DFT results

According to DFT-PBE, In6AlGaS8 (Amm2) (+2.4% biaxial strain in the (010) plane, other dimensions held) has a theoretical direct band gap of 1.273 eV.

According to vdW-DF2, cubic Cs2AgBiBr6 (CABB) (Fm-3m, #225) (3 GPa) has a theoretical direct band gap of 2.319 eV. When Cs2AgBiBr6 (Fm-3m) is measured, the smallest direct gap is 2.5 eV (film, optical absorption).

According to GLLB-SC, antiperovskite Sr3NSb (Pm-3m) has a theoretical direct band gap of 1.562 eV. As measured, it has a band gap of 1.15 eV (powder, diffuse reflectance).

At the HSE06@PBE level, stishovite (silicon dioxide) (+2% [110] uniaxial strain) shows a theoretical direct band gap of 7.337 eV. In experiments on unstrained SiO2 (P42/mnm), the optical gap is 8.75 eV (single crystal, 290 K, optical absorption threshold).

According to DFT (LDA), tetragonal gallium aluminum nitride (Ga2AlN3) (I-4m2, #119) has a theoretical direct band gap of 2.638 eV. Experiment gives Ga2AlN3 (alloy, P63mc) a band gap of 4.09 eV (film, photoluminescence peak).

At the DFT-r2SCAN level, an isolated sheet of WTe2 (tungsten telluride) shows a theoretical direct band gap of 1.129 eV.

At the DFT-PBE level, ScAlN2 (P-4m2) (+1% biaxial strain in the (001) plane) shows a theoretical direct band gap of 2.886 eV.

According to HSE06@PBE, a (110)-oriented film of InAs (indium(III) arsenide) (thickness ≈ 9 Å, P substituted for the outermost As) has a theoretical direct band gap of 1.458 eV.

According to BLYP, orthorhombic In2Ga2SeTe3 (Fmm2, #42) (remark: doubtful: the gap is so narrow that the bands may be crossed or inverted) has a theoretical direct band gap of 0.028 eV.

At the DFT-r2SCAN level, cubic strontium difluoride shows a theoretical direct band gap of 7.730 eV.

According to PBE0@PBE, α-AlF3 (R-3c) (+3% biaxial strain in the (0001) plane, other dimensions held) has a theoretical direct band gap of 10.73 eV. When unstrained AlF3 (R-3c) is measured, the band gap is 11.0 eV (approximate value).

According to HSEsol, TiSiC2 (P-4m2) (-2.4% biaxial strain in the (110) plane) (remark: doubtful: the step to a band edge, which was taken from another method's bands, may not hold here) has a theoretical direct band gap of 1.561 eV.